C (Fd-3m, No. 227) (pressurized to 4 GPa) was studied in GGA-PBEsol, where its a-axis lattice constant equals 3.546 angstrom, its density ρ equals 3.577 g/cm3, its average nearest-neighbor distance equals 1.536 angstrom, its shortest C nearest-neighbour distance equals 1.536 angstrom, its d$_{max}$ from C to its first coordination shell equals 1.536 angstrom and its dilatation ΔV/V equals -0.869 %. When C (diamond, Fd-3m) at ambient pressure is measured, a = 3.56 Å (298 K) and the density is 3.515 g/cm³ (298 K).
Within GGA-PBEsol, AuCu3-type YPd$_3$ is found to have an a-axis lattice constant of 4.058 angstrom, a density ρ of 10.15 g/cm3 and an average nearest-neighbor distance of 2.869 angstrom. In experiments on it, a = 4.073 Å (diffraction).
As substituting for Se (next to 3 Bi) in MnBi2Se2Te2 (P1) (1 in 8) was studied in PBE+D3(BJ), where its a-axis lattice constant equals 4.093 angstrom, its cell parameter along the b axis equals 4.153 angstrom, its length of lattice vector c equals 13.22 angstrom, its average of the 3 shortest interatomic distances from the doping site equals 2.822 angstrom and its relative change in volume per atom equals -1.002 %.
K2NiF4-type Sr$_2$TiO$_4$ was studied in GGA-PBEsol, where its a-axis lattice constant equals 3.876 angstrom, its length of lattice vector c equals 12.52 angstrom, its density ρ equals 5.069 g/cm3, its average nearest-neighbor distance equals 2.100 angstrom, its shortest Ti nearest-neighbour distance equals 1.938 angstrom and its d$_{max}$ from Ti to its first coordination shell equals 1.984 angstrom. Measurements on it find a = 3.88, c = 12.6 Å (K2NiF4 type, X-ray diffraction) and a density of 4.7 g/cm³.
Within GGA-PBEsol, AgAl$_3$ (I4/mmm, No. 139) is found to have an a-axis lattice constant of 4.031 angstrom, a length of lattice vector c of 8.097 angstrom, a density ρ of 4.767 g/cm3 and an average nearest-neighbor distance of 2.850 angstrom.
B2 AuZn (+0.5% uniaxial strain parallel to [111]) was studied in GGA-PBEsol, where its a-axis lattice constant equals 3.131 angstrom, its density ρ equals 14.20 g/cm3, its average nearest-neighbor distance equals 2.707 angstrom, its shortest Au nearest-neighbour distance equals 2.707 angstrom, its d$_{max}$ from Au to its first coordination shell equals 2.723 angstrom and its ⟨ε$_⊥$⟩ equals -0.147 %. When unstrained AuZn (β, CsCl type, Pm-3m) is measured, a = 3.148 Å.
Zn2SeTe (P-4m2) was studied in GGA-PBEsol, where its a-axis lattice constant equals 4.146 angstrom, its length of lattice vector c equals 5.835 angstrom, its density ρ equals 5.585 g/cm3, its average nearest-neighbor distance equals 2.505 angstrom, its shortest Se nearest-neighbour distance equals 2.473 angstrom and its d$_{max}$ from Se to its first coordination shell equals 2.473 angstrom.
zinc-blende GaAs (F-43m) (at 6 GPa) was studied in GGA-PBEsol, where its a-axis lattice constant equals 5.526 angstrom, its density ρ equals 5.694 g/cm3, its average nearest-neighbor distance equals 2.393 angstrom, its shortest Ga nearest-neighbour distance equals 2.393 angstrom, its d$_{max}$ from Ga to its first coordination shell equals 2.393 angstrom and its dilatation ΔV/V equals -7.152 %. In experiments on GaAs (zincblende, F-43m) at ambient pressure, a = 5.653 Å (table headed low temperature) and the density is 5.31 g/cm³ (300 K).
Within GGA-PBEsol, antifluorite Na$_2$Se is found to have an a-axis lattice constant of 6.781 angstrom, a density ρ of 2.662 g/cm3, an average nearest-neighbor distance of 2.936 angstrom, a shortest Se nearest-neighbour distance of 2.936 angstrom and a d$_{max}$ from Se to its first coordination shell of 2.936 angstrom. In the lab, it shows a = 6.809 Å (antifluorite) and a density of 2.62 g/cm³ (298 K).
Within GGA-PBEsol, ZnGeN$_2$ (R-3m, No. 166) is found to have an a-axis lattice constant of 2.957 angstrom, a length of lattice vector c of 15.07 angstrom, a density ρ of 7.249 g/cm3, an average nearest-neighbor distance of 2.078 angstrom, a shortest Zn nearest-neighbour distance of 2.213 angstrom and a d$_{max}$ from Zn to its first coordination shell of 2.213 angstrom.
Within GGA-PBEsol, a (10-11) film of BaCd2Sb2 (about 7 Å thick (on the ordered crystal's own axes)) is found to have an a-axis lattice constant of 4.777 angstrom, a cell parameter along the b axis of 18.00 angstrom, an average nearest-neighbor distance of 2.920 angstrom and a geometric thickness (center to center of the outermost atoms) of 4.489 angstrom.
Within r²SCAN, K2PtBr4 (P4/mmm) (-2% biaxial strain in the (001) plane) is found to have an a-axis lattice constant of 7.259 angstrom, a length of lattice vector c of 4.391 angstrom, a density ρ of 4.256 g/cm3, an average nearest-neighbor distance of 2.715 angstrom, a shortest K nearest-neighbour distance of 3.379 angstrom and a d$_{max}$ from K to its first coordination shell of 3.379 angstrom. In the lab, unstrained K2PtBr4 (P4/mmm) shows a = 7.35, c = 4.326 Å (cell quoted from ICSD 6063).
AlBN2 (R3m) (+1.6% biaxial strain in the (0001) plane) was studied in GGA-PBEsol, where its a-axis lattice constant equals 2.893 angstrom, its length of lattice vector c equals 13.96 angstrom, its density ρ equals 3.242 g/cm3, its average nearest-neighbor distance equals 1.652 angstrom, its shortest B nearest-neighbour distance equals 1.517 angstrom and its d$_{max}$ from B to its first coordination shell equals 1.517 angstrom.
Within PBE+D3(BJ), Ge$_\text{Ga}$ (site 3 of 4) in Ga$_4$TeSe$_2$S (P3m1, No. 156) (site fraction 1/16) is found to have an a-axis lattice constant of 3.825 angstrom, a length of lattice vector c of 15.82 angstrom, an average of the 4 shortest interatomic distances from the doping site of 2.614 angstrom and a relative change in volume per atom of -0.227 %.
Co substituting for Ru in marcasite-type RuP2 (Pnnm) (1 in 8) was studied in GGA-PBE, where its a-axis lattice constant equals 5.117 angstrom, its cell parameter along the b axis equals 5.889 angstrom, its length of lattice vector c equals 2.894 angstrom, its average of the 6 shortest interatomic distances from the doping site equals 2.310 angstrom and its relative change in volume per atom equals -1.219 %.
SrPr$_2$Ni$_2$O$_7$ (Cmcm, No. 63) was studied in PBE+U, where its a-axis lattice constant equals 20.30 angstrom, its cell parameter along the b axis equals 5.488 angstrom and its length of lattice vector c equals 5.437 angstrom.